Computed values

With PBEsol+DMFT, we obtain for alpha-titanium(III) oxide (uniaxial [1$\bar{1}$00] strain of -1.5%) a calculated E$_g$ of 0.00 eV. Experimentally, unstrained Ti2O3 (corundum, R-3c) has a band gap of 0.1 eV (earlier experiment).